r²SCAN run on CuMg2Ba2P3 [P6_3/mmc] finished: energy above hull = 7 meV/atom, cohesive energy = 3.73 eV/atom, density = 4.08 g/cm³
r²SCAN+rVV10 run on La3NTeSe [P2_1/m] finished: reflectance (450 nm) = 21 %, reflectance (550 nm) = 18 %, reflectance (633 nm) = 15 %, reflectance (650 nm) = 15 %
r²SCAN run on W2Ta4Ti5 [P-1] finished: elastic constant (C44) = 47.5 GPa, elastic constant (C55) = 35.7 GPa, elastic constant (C66) = 38.7 GPa, elastic constant (C14) = -2.1 GPa, elastic constant (C15) = 6.3 GPa, elastic constant (C16) = -4.2 GPa
rigid-ion Morse (force field) run on Al2SrO4 [Ama2] finished: volume = 13.5 Å³ per atom; vs observed: Al2SrO4 (P21): volume 13.71 Å³/atom (diffraction)
r²SCAN run on Sn3NiLa3Ge2 [P-62m] finished: quadrupole coupling size (Ni) = 3.09 MHz, highest NQR line (Ni) = 1.55 MHz, field gradient Vzz (Sn) = -12.4 ×10²¹ V/m², field gradient's asymmetry (Sn) = 0.79, field gradient Vzz (Ge) = -15.5 ×10²¹ V/m², field gradient's asymmetry (Ge) = 0.00
HSE06 run on CrVO4-type InPO4, point defect Zn_In (remark: further charges may be stable) finished: transition level above valence band (0/-1) = 0.65 eV, transition level below conduction band (0/-1) = 3.81 eV
MACE-MPA-0 (machine-learned potential) run on CuRu2W [Ama2] finished: lowest optical phonon at the zone centre (negative if imaginary) = 67.98 cm⁻¹
r²SCAN+U run on Ce3O4Te [P4/mmm] finished: net spin moment (with spin-orbit coupling) = 1.97 μB per formula unit
HSE06 + SOC run on TiCuAgTe3 [C2/m], p-type carriers finished: Seebeck coefficient at 900 K (doping 1e+18 per cm³) = 75 μV/K, Seebeck coefficient at 900 K (doping 1e+19 per cm³) = 171 μV/K, Seebeck coefficient at 900 K (doping 1e+20 per cm³) = 252 μV/K, Seebeck coefficient at 900 K (doping 1e+21 per cm³) = 101 μV/K
r²SCAN+U run on MnZnTl2F6 [Fm-3m] finished: electron effective mass = 0.51 electron masses
r²SCAN run on PdIrLa2Si4 [Amm2] finished: plasma frequency = 4.32 eV, rms Fermi velocity = 5.71 ×10⁵ m/s, resistivity times mean free path = 16.0 ×10⁻¹⁶ Ω m², lowest plasma frequency = 2.22 eV, highest plasma frequency = 5.19 eV, resistivity times mean free path along best axis = 10.8 ×10⁻¹⁶ Ω m²
PBEsol+DMFT run on W8Co [I4/mmm] finished: largest lasting moment of a d shell in the paramagnet = 1.061 μB, largest instantaneous moment of a d shell = 1.690 μB, mass enhancement of the quasiparticles = 1.833
r²SCAN run on CaZrS3 [Pnma], at 300 K finished: median speed (heat carriers along the worst direction) = 2.1 km/s, median lifetime (heat carriers along the worst direction) = 8.6 ps
r²SCAN run on Ag2Mg2Sr [I4/mmm] finished: permittivity at 633 nm (ε1) = -17, permittivity at 633 nm (ε2) = 7.4
r²SCAN run on W2KN4 [Pmm2] finished: width of the hyperbolic range of photon energy = 0.00 eV, chroma C* = 2, lightness L* = 51, redness a* = 2, yellowness b* = 1, least plasma energy over polarisations = 0.15 eV
r²SCAN run on Ni3Fe3V2 [Pmmm] finished: log moment slope with log volume = 1.53, hydrostatic bulk modulus = 177 GPa
r²SCAN+rVV10 and r²SCAN run on La3AlS6 [Cmc21] finished: strongest Raman line = 237 cm-1, strongest Raman line percent of area = 6, strongest Raman line efficiency = 88 ×10⁻⁹ per cm per sr, total Raman efficiency = 1400 ×10⁻⁹ per cm per sr, mean electronic permittivity = 5.54
r²SCAN+rVV10 and r²SCAN run on CdBeTe2 [Pmn21] finished: largest longitudinal e = 0.05 C/m², largest longitudinal d = 0.6 pC/N, largest shear d = 2.1 pC/N, size of hydrostatic d = 0.8 pC/N, largest longitudinal g = 6.7 mV m/N, largest thickness coupling k2 = 0.0 %
r²SCAN+rVV10 with HSE06 band edges run on Cu(111) contact to La2O2Te(101) (remark: this method failed a lab check: a barrier's change between two metals on one substrate) finished: electron barrier = 1.82 eV, hole barrier = 0.798 eV
HSE06+BSE run on MgHfN2 [P3m1] finished: binding energy of the lowest direct exciton = 0.456 eV, energy of the lowest bright exciton = 3.922 eV, refractive index at 589 nm with excitons = 2.744
PBEsol run on ZnMn6B6 [Cmmm] finished: density = 7.01 g/cm³, energy above competing phases = 37 meV/atom, states at Fermi level = 0.55 per eV per atom
r²SCAN shifted to the HSE06 gap run on Na2PdF5 [C2/m] finished: refractive index at 589 nm (at 51° from a) = 1.54, refractive index at 589 nm (at 15° from c) = 1.57, refractive index at 589 nm (along b) = 2.86
r²SCAN+rVV10 run on YbLiFr2Br6 [Fm-3m] finished: distance to the next valence band of its spin = 0.00 eV
HSE06 run on K3Ir2H9 [P63/mmc] finished: calculated least direct gap = 3.51 eV, calculated band gap with spin-orbit coupling = 3.45 eV, calculated least direct gap with spin-orbit coupling = 3.45 eV